orthorhombic SO2Cl2 [Fdd2]
functional: the Bethe-Salpeter equation (on r2SCAN's bands)
first bright exciton's total oscillator strength: 0.40 per nm³
ΔEST: 592.0 meV
Eb^BSE (lowest singlet exciton): 2.876 eV
first bright exciton energy above S1: 1724 meV

monoclinic Li2GeO3 [C2/c]
functional: r2SCAN meta-GGA
calculated E_gap: 5.36 eV
lab value: Li2GeO3 (Cmc21): optical gap 6.0 eV

monoclinic NbSe2Cl2 [C2/m]
functional: optB86b-vdW
net magnetic moment μ: 0.00 Bohr magnetons per atom

RhNb3Se6 [P6322]
functional: r2SCAN meta-GGA
density: 7.13 g/cm³
cohesion energy: 4.91 eV atom⁻¹
DOS at EF: 0.45 per eV per atom